{"compound": "Ge2O6Ti", "space_group": "#15", "method": "r2SCANh", "calculated direct band gap [eV]": 4.90, "calculated band gap with SOC [eV]": 4.83, "calculated density [g/cm³]": 4.18, "energy above the lowest-energy combination of other phases [meV per atom]": 51}
{"compound": "germanium arsenide (GeAs)", "space_group": "#12", "method": "r2SCANh", "calculated direct band gap [eV]": 1.89, "calculated band gap with SOC [eV]": 1.60, "calculated density [g/cm³]": 4.71, "energy above the lowest-energy combination of other phases [meV per atom]": 11, "experimental value": "GeAs (monoclinic layered, C2/m): band gap = 0.8 eV (single crystal, 77 K, scanning tunnelling spectroscopy); GeAs (tetragonal high-pressure phase (distorted NaCl), quenched, I4mm): density = 6.1 g/cm³ (X-ray density)"}